{"compound": "Ag2InGaTe2Se2", "space_group": "P1", "method": "Boltzmann equation in r2SCAN", "off-diagonal share of the lattice thermal conductivity at 300 K from r2SCAN Boltzmann transport [%]": 8.90, "max-to-min anisotropy ratio of the phonon thermal conductivity at 300 K from r²SCAN BTE calculations": 1.18, "lattice thermal conductivity along the least conductive direction at 300 K (BTE, r2SCAN) [W/mK]": 0.94, "average phonon broadening relative to mode frequency at 300 K from the BTE with the r2SCAN functional [%]": 4.74, "isotropic average of the lattice thermal conductivity tensor at 300 K (Boltzmann transport, r2SCAN meta-GGA) [W/mK]": 1.01}
{"compound": "strontium metavanadate (SrV2O6)", "space_group": "Pnma", "method": "Boltzmann equation in r2SCAN", "off-diagonal share of the lattice thermal conductivity at 300 K from r2SCAN Boltzmann transport [%]": 12.76, "max-to-min anisotropy ratio of the phonon thermal conductivity at 300 K from r²SCAN BTE calculations": 3.75, "lattice thermal conductivity along the least conductive direction at 300 K (BTE, r2SCAN) [W/mK]": 1.75, "mean phonon Γ/ω (r2SCAN, 300 K) [%]": 2.3, "κ_l,avg at T = 300 K (r²SCAN) [W/mK]": 3.54}
{"compound": "Cd2TeSe", "space_group": "P-4m2", "method": "Boltzmann equation in r2SCAN+rVV10", "off-diagonal share of the lattice thermal conductivity at 300 K from r2SCAN Boltzmann transport [%]": 1.82, "max-to-min anisotropy ratio of the phonon thermal conductivity at 300 K from r²SCAN BTE calculations": 1.06, "lattice thermal conductivity along the least conductive direction at 300 K (BTE, r2SCAN) [W/mK]": 3.38, "average phonon broadening relative to mode frequency at 300 K from the BTE with the r2SCAN functional [%]": 3.05, "isotropic average of the lattice thermal conductivity tensor at 300 K (Boltzmann transport, r2SCAN meta-GGA) [W/mK]": 3.51}
{"compound": "NiSi3P4", "space_group": "I-42m", "experiment": "thermal conductivity = 10 W/(m K) (polycrystal, 300 K, PPMS thermal transport option)", "method": "Boltzmann equation in r2SCAN", "off-diagonal share of the lattice thermal conductivity at 300 K from r2SCAN Boltzmann transport [%]": 0.26, "max-to-min anisotropy ratio of the phonon thermal conductivity at 300 K from r²SCAN BTE calculations": 1.16, "lattice thermal conductivity along the least conductive direction at 300 K (BTE, r2SCAN) [W/mK]": 41.93, "average phonon broadening relative to mode frequency at 300 K from the BTE with the r2SCAN functional [%]": 0.40, "κ_l,avg at T = 300 K (r²SCAN) [W/mK]": 46.4}